DFT results

When free holes in AgIn₂PSe₂ (space group I4̄m2) is calculated with HSE06 + SOC, the highest power factor over relaxation time (with a coefficient of at least 100 microvolt per K, 300 K) is 9.2 ×10¹⁰ W/(m K² s).
When As_Bi in tetragonal zircon bismuth vanadate (1 of 6 replaced) is calculated with PBEsol, the lattice constant a is 7.313 Å, the lattice constant c is 6.383 Å, the mean distance from the doped site to its 8 nearest neighbours is 2.465 Å and the change in volume per atom is -0.130 %.
When TaNiGa (space group F4̄3m) is calculated with r²SCAN, the volume is 15 Å³/atom.
When TiSn₂Se₆ (space group R3̄) is calculated with rev-vdW-DF2, the energy of formation is -0.5 eV/atom.
We ran r²SCAN+U shifted to the HSE06 gap on Cu₂CoF₉ (space group C2/m) and found that its onset of direct absorption at 1 per μm is 3.14 eV, its calculated onset above band gap is 0.35 eV, its onset of direct absorption at 10 per μm is 3.39 eV, its direct absorption at 589 nm is 0.00 per μm and its efficiency of an ideal solar cell 0.5 μm thick by direct absorption is 3.3 %.
We ran r²SCAN on Cl_Se in Zr₃Ti₃CoSe₂ (space group P6̄2m) (25% Cl doping) and found that its lattice constant a is 7.135 Å, its lattice constant c is 3.492 Å, its mean distance from the doped site to its 9 nearest neighbours is 2.775 Å and its change in volume per atom is -0.977 %.
When RbAgCeBr₅ (space group C2/c) is calculated with r²SCAN+U, the mean Bader charge (Rb) is 0.88 e, the mean Bader charge (Ag) is 0.51 e, the mean Bader charge (Ce) is 2.00 e and the mean Bader charge (Br) is -0.68 e.
We ran r²SCAN on Sr₄MnN₄ (space group Pnma) and found that its bulk modulus is 56 GPa.
We ran r²SCAN on Sb2O(SO4)2 (space group P41212) and found that its energy of formation is -1.4 eV/atom.
When AlGeTe₃ (space group P3̄1m) is calculated with r²SCAN+D4, the lattice thermal conductivity along a at 300 K by the Boltzmann equation in r2SCAN is 5.19 W/(m K), the lattice thermal conductivity along b at 300 K by the Boltzmann equation in r2SCAN is 5.19 W/(m K), the lattice thermal conductivity along c at 300 K by the Boltzmann equation in r2SCAN is 0.95 W/(m K), the share of the heat-carrying phonons' scattering that is by four-phonon collisions at 300 K by the Boltzmann equation in r2SCAN is 5.0 %, the free path beyond which half of the heat is carried at 300 K by the Boltzmann equation in r2SCAN is 44.8 nm and the mean lattice thermal conductivity with one isotope of each element at 300 K by the Boltzmann equation in r2SCAN is 3.84 W/(m K).
We ran r²SCAN+rVV10 on amorphous Sb54Se46 (remark: a learned potential made the glass) and found that its density is 5.579 g/cm³, its Young's modulus is 25.071 GPa, its mean coordination is 2.777, its mean bond length is 2.735 Å and its formation energy is -0.102 eV/atom.
When ordered Mg₀.₅Cd₀.₅Y (space group P4mm) is calculated with PBEsol, the density of states within about 0.2 eV of the Fermi level is 1.066 states/eV per atom, the mean Fermi velocity is 3.485 10⁵ m/s, the shear modulus (Hill average) is 26.05 GPa, the Young's modulus (Hill average) is 65.66 GPa, the elastic constant C11 is 64.51 GPa and the elastic constant C12 is 30.93 GPa.
We ran r²SCAN + SOC on C2H14N2O16P4Sc2 (space group P2/c) and found that its r2SCAN gap with the coupling is 5.72 eV.
We ran r²SCAN on YHfSbO6 (space group P-31c) and found that its hole mass (in the ab plane) is 9.6 m_e and its hole mass (along c) is 3.0 m_e.
We ran r²SCAN+rVV10 on the La₂PS(110) surface (space group P4/mmm) (La₂PS-terminated, with La₂PS beneath) and found that its tensile surface stress averaged over directions is 1.1 N/m.
We ran r²SCAN on Sr₂Cu₂Ga₃ (space group C2/m) and found that its permittivity at 633 nm (ε1) is -4.8 and its permittivity at 633 nm (ε2) is 18.
We ran r²SCAN+rVV10 on the AuSbTe(010) surface (space group C2/c) (AuSb-terminated, with Te beneath) and found that its calculated gap at face is 0.23 eV.
When Ba₃P₁₄ (space group P2₁/c) is calculated with HSE06, the calculated band gap is 2.5 eV.
We ran HSE06 on Bᵢ in amorphous O₇₁.₄₃Ta₂₈.₅₇ (mean of the individual site values) (remark: this method failed its lab check; a learned potential made the glass) and found that its transition level above valence band (+3/+2) is 4.21 eV, its transition level below conduction band (+3/+2) is 0.67 eV, its transition level above valence band (+2/+1) is 4.08 eV, its transition level below conduction band (+2/+1) is 0.80 eV, its transition level above valence band (+3/+1) is 4.15 eV and its transition level below conduction band (+3/+1) is 0.74 eV.
We ran r²SCAN + SOC on V₂MoRu₃ (space group P4/mmm) and found that its magnetic anisotropy constant is 0.052 MJ/m³, its magnetic anisotropy energy is 0.014 meV per magnetic atom and its spin magnetisation is 0.08 T.
We ran r²SCAN on BaSrMg2Si2 (space group P4mm) and found that its nearest neighbours (Mg–Si) is 2.80 Å, its nearest neighbours (Sr–Si) is 3.38 Å and its nearest neighbours (Ba–Si) is 3.42 Å.
We ran HSE06 on F_Te in ordered Cd₀.₅Zn₀.₅Te (space group Cm) (crystallographic site 2a located at 0.05, 0, 0.7) and found that its transition level above valence band (+1/-1) is 1.19 eV and its transition level below conduction band (+1/-1) is 0.65 eV.
When ordered ZnSe₀.₈₇₅S₀.₁₂₅ (space group F4̄3m) is calculated with r²SCAN (remark: signs depend on the cell's orientation), the electrons' part of the Pockels coefficient (r41) is 2.12 pm/V.
We ran r²SCAN on Sr₃Pt₈Ge (space group R3m) and found that its electrons per atom (filled shells, Pt 5d) is 9.1, its band centre from the Fermi level (filled shells, Pt 5d) is -3.15 eV, its electrons per atom (filled shells, Ge 4s) is 1.7, its band centre from the Fermi level (filled shells, Ge 4s) is -8.23 eV, its electrons per atom (filled shells, Ge 4p) is 2.6 and its band centre from the Fermi level (filled shells, Ge 4p) is -3.70 eV.
When magnesium metasilicate post-perovskite is calculated with HSE06 (remark: without LO-TO splitting), the top optical phonon is 837 cm-1. Measurements on MgSiO3 (R-3) find a highest zone-centre phonon of 802 cm⁻¹ (powder, 293 K, Raman spectroscopy).
When Mn₅O₈ (space group C2/m) is calculated with r²SCAN+U+rVV10, the density is 4.94 g/cm³ and the energy above competing phases is 3 meV/atom. When it is measured, the density is 4.85 g/cm³ (monoclinic, 293 K).
When Ca3Pu2TaN6 (space group C2/m) is calculated with r²SCAN, the mean Bader charge (Ca) is 1.43 e, the mean Bader charge (Pu) is 1.89 e, the mean Bader charge (Ta) is 2.47 e and the mean Bader charge (N) is -1.76 e.
When HfFeGa5 (space group P4/mmm) is calculated with r²SCAN, the electrons per atom (filled shells, Hf 5d) is 3.3, the band centre from the Fermi level (filled shells, Hf 5d) is -3.24 eV, the electrons per atom (filled shells, Fe 3d) is 7.0, the band centre from the Fermi level (filled shells, Fe 3d) is -2.38 eV, the electrons per atom (filled shells, Ga 4s) is 1.0 and the band centre from the Fermi level (filled shells, Ga 4s) is -7.16 eV.
We ran PBEsol on V_N× (site 6 of 6) in TaW₃Mo₂N₆ (space group P3m1) (cell size N_atoms = 48) and found that its density of states within about 0.4 eV of the Fermi level is 0.615 states/eV per atom.
We ran rVV10 on GeSb₂Se₄ (space group R3̄m) ([0001] axis strained uniaxially by -2.25%) (remark: without LO-TO splitting) and found that its top optical phonon is 192 cm-1.
When Y₃Bi₂S (space group P3̄m1) is calculated with AM05, the density of states within about 0.4 eV of the Fermi level is 0.340 states/eV per atom.
When Mg_Ga in cubic gallium phosphide is calculated with r²SCAN with HSE06 band edges, the transition level above valence band (0/-1) is 0.06 eV and the transition level below conduction band (0/-1) is 2.21 eV. Experimentally, GaP (F-43m) has a defect level above the valence band of 60 meV (for Mg, acceptor, Ga site, low temperature) and a defect level above the valence band of 59.9 meV (for Mg, acceptor).